DFT results

Cu2HgGeS2Te2 (space group C2) by r²SCAN -> softest optical mode frequency at q = 0 (negative if unstable) 38.76 cm^-1
Dy2Ti2O5Se2 (space group I4/mmm) by r²SCAN -> average volume per atom 15.7 Å³ per atom
Cu2MoBr6 (space group R-3), +2.4% biaxial strain in the (0001) plane, other dimensions held by HSEsol -> net spin moment 0.22 μB/atom
BiInS3 (space group P21/m) by HSE -> computed Eg (direct) 2.15 eV, computed band gap with SOC 1.39 eV; vs lab value: BiInS3 (Pnma): band gap = 1.3 eV (film, 500 nm, optical absorption)